Simulation summary

Gd2SiO5 (P21/c) by r2SCAN meta-GGA => average linear thermal expansivity at T = 300 K 8.5 10⁻⁶/K, mean αL (300–1000 K) 9.5 10⁻⁶/K, fully quasi-harmonic thermal expansion coefficient at 300 K 9.1 10⁻⁶/K, thermodynamic Gruneisen parameter (300 K) 1.40, thermal pressure coefficient at 300 K 3.3 MPa/K, ZPE-induced relative change in equilibrium volume 0.62 % of volume
SnGe7 (P-43m) by r2SCAN meta-GGA => average linear thermal expansivity at T = 300 K 7.0 10⁻⁶/K, mean αL (300–1000 K) 7.6 10⁻⁶/K, fully quasi-harmonic thermal expansion coefficient at 300 K 7.2 10⁻⁶/K, electronic thermal expansion coefficient αel 0.1 10⁻⁶/K, thermodynamic Gruneisen parameter (300 K) 0.85, thermal pressure coefficient at 300 K 1.3 MPa/K
CoCO3 (R-3c) by r²SCAN+U => average linear thermal expansivity at T = 300 K 10.2 10⁻⁶/K, fully quasi-harmonic thermal expansion coefficient at 300 K 10.7 10⁻⁶/K, thermodynamic Gruneisen parameter (300 K) 1.39, thermal pressure coefficient at 300 K 3.8 MPa/K, ZPE-induced relative change in equilibrium volume 0.95 % of volume, volume V at T = 300 K 9.51 Å3/atom; vs lab value: volume = 9.37 Å³/atom (diffraction)
Sn3La5 (P63/mcm) by r2SCAN meta-GGA => average linear thermal expansivity at T = 300 K 9.8 10⁻⁶/K, fully quasi-harmonic thermal expansion coefficient at 300 K 10.2 10⁻⁶/K, thermodynamic Gruneisen parameter (300 K) 1.15, thermal pressure coefficient at 300 K 1.4 MPa/K, ZPE-induced relative change in equilibrium volume 0.19 % of volume, volume V at T = 300 K 35.09 Å3/atom
V2B3 (Cmcm) by r2SCAN meta-GGA => average linear thermal expansivity at T = 300 K 5.6 10⁻⁶/K, mean αL (300–1000 K) 7.5 10⁻⁶/K, fully quasi-harmonic thermal expansion coefficient at 300 K 5.7 10⁻⁶/K, electronic thermal expansion coefficient αel 0.1 10⁻⁶/K, thermodynamic Gruneisen parameter (300 K) 1.48, thermal pressure coefficient at 300 K 4.7 MPa/K
rock-salt MgSe (Fm-3m) by r2SCAN meta-GGA => average linear thermal expansivity at T = 300 K 17.4 10⁻⁶/K, mean αL (300–1000 K) 18.1 10⁻⁶/K, fully quasi-harmonic thermal expansion coefficient at 300 K 19.2 10⁻⁶/K, thermodynamic Gruneisen parameter (300 K) 1.78, thermal pressure coefficient at 300 K 3.4 MPa/K, ZPE-induced relative change in equilibrium volume 0.69 % of volume
fcc Ag by r2SCAN meta-GGA => average linear thermal expansivity at T = 300 K 20.0 10⁻⁶/K, fully quasi-harmonic thermal expansion coefficient at 300 K 24.0 10⁻⁶/K, thermodynamic Gruneisen parameter (300 K) 2.59, thermal pressure coefficient at 300 K 6.1 MPa/K, ZPE-induced relative change in equilibrium volume 0.48 % of volume, volume V at T = 300 K 17.63 Å3/atom; vs lab value: linear thermal expansion coefficient = 19 10⁻⁶/K (>99% pure), Grüneisen parameter = 2.4 (fcc, 298 K, from expansion, compressibility and heat capacity), volume = 16.87 Å³/atom (diffraction)
Co3Fe (P4/mmm) by r2SCAN meta-GGA => average linear thermal expansivity at T = 300 K 8.2 10⁻⁶/K, mean αL (300–1000 K) 8.9 10⁻⁶/K, fully quasi-harmonic thermal expansion coefficient at 300 K 8.6 10⁻⁶/K, thermodynamic Gruneisen parameter (300 K) 1.44, thermal pressure coefficient at 300 K 4.9 MPa/K, ZPE-induced relative change in equilibrium volume 0.45 % of volume
alpha2-AlTi3 by r2SCAN meta-GGA => average linear thermal expansivity at T = 300 K 8.3 10⁻⁶/K, mean αL (300–1000 K) 9.2 10⁻⁶/K, fully quasi-harmonic thermal expansion coefficient at 300 K 8.5 10⁻⁶/K, electronic thermal expansion coefficient αel 0.2 10⁻⁶/K, thermodynamic Gruneisen parameter (300 K) 1.29, thermal pressure coefficient at 300 K 3.0 MPa/K; vs lab value: linear thermal expansion coefficient = 12 10⁻⁶/K (296 to 1273 K)